DFT results

Crystal & Space group & measured & Method & Remark & Result \\
\hline
Cd2UF8 & I-42m & - & r2SCAN+U & - & conduction-band effective mass 18.00 m0 \\
Ta5As4 & I4/m & - & r²SCAN & without LO-TO splitting & ω_max(Γ) 254 1/cm \\
Zn3MoN4 & Pmn21 & - & r²SCAN & - & b-axis hole mass mh,b 1.4 m0; hole effective mass along [001] 1.7 m0; effective mass of holes in the a direction 2.0 m0 \\
Ge2O3H2 & R-3 & - & G0W0+BSE & - & binding energy of the lowest Q = 0 exciton 1.656 eV; EX (lowest bright state) 5.907 eV; absorption edge at α = 10 μm⁻¹ 5.729 eV; reflectivity R(λ = 589 nm) 6.304 %; index of refraction at 589 nm 1.671 \\
Cmcm NiB(110) on P4/nmm SrTiN2(001) & - & - & r2SCAN+rVV10 & - & closest atomic contact across the interface 1.93 Å \\
delta-tungsten carbide & - & volume = 10.38 Å³/atom (diffraction) & BLYP & - & volume 10.9 Å³ per atom \\
BaHg2Bi & Fm-3m & - & r²SCAN & with spin-orbit coupling & energy relative to competing phases 44 meV/atom \\
L10 CoPt & - & CoPt (phase not stated): density = 15.7 g/cm³ (X-ray density) & r²SCAN & - & density 15.79 g/cm³; energy relative to competing phases 3 meV/atom; cohesive energy Ec 5.34 eV/atom; density of states at the Fermi level 0.70 per eV per atom \\